Benchmark for YVO4 (I41/amd)

Static dielectric constant
- experiment: 11.03 (polycrystal, microwave TE01δ resonator)
- calculated, HSEsol: 10.8
- calculated, r²SCAN+D3(BJ): 10.97
- calculated, PBE+D3: 12
- calculated, r²SCAN+D3(BJ)-ATM: 11.02
- calculated, r²SCAN0: 10.6
- calculated, DFT-PBEsol: 11.54
- calculated, DFT (LDA): 10.9
- calculated, PBE0: 11.4
- calculated, DFT-HSE06: 11.5
- calculated, HSE06+D3: 10.9
- calculated, RPBE: 13.8
- calculated, r²SCAN+D3: 11
- calculated, DFT-PBE: 12.5
- calculated, DFT-r2SCAN: 11.17

C66
- experiment: 16.2 GPa (zircon, 300 K, ultrasonic)
- calculated, DFT-r2SCAN: 17.6 GPa

Heat capacity at 300 K
- experiment: 115 J/(mol K) (heat capacity, zircon, 298 K)
- calculated, DFT-PBEsol: 111.8 J/(K mol YVO4)
- calculated, PET-OMAD-S (machine-learned potential): 112.2 J/(K mol YVO4)
- calculated, r²SCAN, quasi-harmonic to first order, at constant pressure, with the electrons' part, if any: 111 J/(K mol YVO4)
- calculated, DFT-r2SCAN: 110.8 J/(K mol YVO4)

Lattice constant c
- experiment: 6.292 Å (zircon type)
- experiment: 6.29 Å (zircon)
- experiment: 6.289 Å (zircon, 293 K, diffraction)
- calculated, r²SCAN+rVV10: 6.275 Å
- calculated, vdW-DF-cx: 6.265 Å
- calculated, DFT-PBE: 6.312 Å
- calculated, PBE0: 6.263 Å
- calculated, LAK: 6.341 Å
- calculated, DFT-r2SCAN: 6.296 Å
- calculated, DFT (LDA): 6.186 Å
- calculated, DFT-HSE06: 6.269 Å
- calculated, rev-vdW-DF2: 6.293 Å
- calculated, DFT-PBEsol: 6.242 Å
- calculated, B3LYP: 6.322 Å
- calculated, HSEsol: 6.214 Å
- calculated, r²SCAN0: 6.253 Å
- calculated, BEEF-vdW: 6.345 Å

C44
- experiment: 48.2 GPa (zircon, 300 K, ultrasonic)
- experiment: 48.3 GPa
- calculated, MACE-MPA-0 (machine-learned potential): 41.51 GPa
- calculated, PET-OMat-S+D3(BJ) (machine-learned potential): 41.96 GPa
- calculated, DFT-HSE06: 50.1 GPa
- calculated, DFT-PBEsol: 45.87 GPa
- calculated, PET-OMAD-S (machine-learned potential): 43.21 GPa
- calculated, DFT-r2SCAN: 49.98 GPa

C12
- experiment: 48.9 GPa
- calculated, DFT-PBEsol: 50.62 GPa
- calculated, PET-OMAD-S (machine-learned potential): 49.78 GPa
- calculated, MACE-MPA-0 (machine-learned potential): 55.13 GPa
- calculated, PET-OMat-S+D3(BJ) (machine-learned potential): 51.78 GPa
- calculated, DFT-r2SCAN: 50.51 GPa
- calculated, DFT-HSE06: 47.57 GPa